Within r2SCAN+rVV10, C6H8Cl4N4Pd (space group P21/c) is found to have an average volume per atom of 12 Å^3/atom. Experimentally, it has a volume of 12.05 Å³/atom (293 K, diffraction).

Within PBEsol, Hf<sub>2</sub>NiCu<sub>3</sub>Al<sub>2</sub> intermetallic (space group P3m1, trigonal) is found to have an average volume per atom of 15 Å^3/atom.

Cd<sub>4</sub>Pb<sub>3</sub>Te<sub>5</sub>F<sub>4</sub> (space group P-4m2, tetragonal) was studied in r2SCAN+rVV10, where its average volume per atom equals 27 Å^3/atom.

A15 AuNb<sub>3</sub> (+0.5% isotropic strain within the (110) plane) was studied in PET-MAD-S 1.6 (machine-learned potential), where its average volume per atom equals 18 Å^3/atom. Experiment gives unstrained AuNb3 (Pm-3n) a volume of 17.73 Å³/atom (diffraction).

PdCuZn<sub>2</sub> intermetallic (space group Pmmn, orthorhombic) was studied in r2SCAN, where its average volume per atom equals 13 Å^3/atom.

HgMg<sub>5</sub>S<sub>4</sub>Se<sub>2</sub> (space group P3m1, trigonal) was studied in r2SCAN, where its average volume per atom equals 24 Å^3/atom.

Ba<sub>7</sub>AgB<sub>6</sub>O<sub>18</sub> (space group P-1, triclinic) was studied in r2SCAN, where its average volume per atom equals 15 Å^3/atom.

the lanthanum rhodium germanide La<sub>2</sub>RhGe<sub>3</sub> (space group Fmmm, orthorhombic) was studied in r2SCAN, where its average volume per atom equals 23 Å^3/atom.

Within r2SCAN, BaGaBi2 (space group C2/m) is found to have an average volume per atom of 35 Å^3/atom.

Within r2SCAN, the zinc hafnium nitride Zn<sub>4</sub>HfN<sub>4</sub> (space group C2/c, monoclinic) is found to have an average volume per atom of 13 Å^3/atom.

In<sub>4</sub>AsPSb<sub>2</sub> (space group I-4, tetragonal) (+2% uniaxial deformation along [001]) was studied in PBEsol, where its average volume per atom equals 31 Å^3/atom.

VFe<sub>5</sub>Al<sub>4</sub> intermetallic (space group P4/mmm, tetragonal) was studied in r2SCAN, where its average volume per atom equals 12 Å^3/atom.

Within r2SCAN, Cs<sub>2</sub>Rb<sub>2</sub>OBr<sub>2</sub> (space group I4/mmm, tetragonal) is found to have an average volume per atom of 41 Å^3/atom.

Within r2SCAN, the calcium copper sulfide CaCu<sub>2</sub>S<sub>2</sub> (space group P-3m1, trigonal) is found to have an average volume per atom of 17 Å^3/atom.

Within r2SCAN+rVV10, VAg<sub>3</sub>SSe<sub>3</sub> (space group R3m, rhombohedral) is found to have an average volume per atom of 27 Å^3/atom.

Sr<sub>2</sub>SeTe (space group R-3m, rhombohedral) was studied in r2SCAN, where its average volume per atom equals 34 Å^3/atom.

Within r2SCAN+rVV10, cesium tetraiodogallate (space group I-4, tetragonal) is found to have an average volume per atom of 43 Å^3/atom.

the calcium indium tin oxide CaIn<sub>2</sub>SnO<sub>6</sub> (space group R3, rhombohedral) was studied in r2SCAN, where its average volume per atom equals 13 Å^3/atom.

Ti<sub>4</sub>Sb<sub>2</sub>N (space group I4/mmm, tetragonal) was studied in r2SCAN, where its average volume per atom equals 17 Å^3/atom.

Within r2SCAN, the lanthanum nickel silver germanide La<sub>2</sub>Ni<sub>4</sub>AgGe<sub>3</sub> (space group P-4m2, tetragonal) is found to have an average volume per atom of 17 Å^3/atom.

Within r2SCAN, the aluminum tantalum oxide AlTa<sub>2</sub>O<sub>6</sub> (space group P4<sub>2</sub>/mnm, tetragonal) is found to have an average volume per atom of 11 Å^3/atom.

Within PBEsol, MgGeS<sub>2</sub> (space group P4/mmm, tetragonal) is found to have an average volume per atom of 18 Å^3/atom.

Sn<sub>2</sub>Pb<sub>3</sub>S<sub>3</sub>Se<sub>2</sub> (space group R3m, rhombohedral) (under an applied pressure of 0.5 GPa) was studied in LDA, where its average volume per atom equals 25 Å^3/atom.

Within WC, Zn<sub>4</sub>SSe<sub>2</sub>Te (space group Pmm2, orthorhombic) is found to have an average volume per atom of 23 Å^3/atom.

Zr<sub>2</sub>FeZn<sub>3</sub> intermetallic (space group P6<sub>3</sub>/mmc, hexagonal) was studied in r2SCAN (remark: doubtful), where its average volume per atom equals 16 Å^3/atom.

Within LDA, the hafnium zirconium titanium sulfide HfZrTi<sub>2</sub>S<sub>8</sub> (space group P3m1, trigonal) is found to have an average volume per atom of 19 Å^3/atom.

YNiAg intermetallic (space group Cmcm, orthorhombic) was studied in r2SCAN, where its average volume per atom equals 19 Å^3/atom.

PtCo3Al4 (space group P4/mmm) was studied in r2SCAN, where its average volume per atom equals 12 Å^3/atom.

Within r2SCAN, spodumene (AlLiSi<sub>2</sub>O<sub>6</sub>) is found to have an average volume per atom of 10 Å^3/atom. Experimentally, it has a volume of 9.71 Å³/atom (54 K, diffraction).

zinc tungstate (space group P2<sub>1</sub>/c, monoclinic) was studied in PBEsol, where its average volume per atom equals 11 Å^3/atom. In experiments on ZnWO4 (P2/c), the volume is 11.07 Å³/atom (293 K, diffraction).

Within r2SCAN, Mo<sub>4</sub>TaTiSc<sub>4</sub>C<sub>10</sub> (space group R3m, rhombohedral) is found to have an average volume per atom of 11 Å^3/atom.

the silver copper oxide Ag<sub>2</sub>Cu<sub>2</sub>O<sub>3</sub> (space group I4<sub>1</sub>/amd, tetragonal) was studied in r2SCAN, where its average volume per atom equals 13 Å^3/atom. Experimentally, Ag2Cu2O3 (I41/amd) has a volume of 13.22 Å³/atom (diffraction).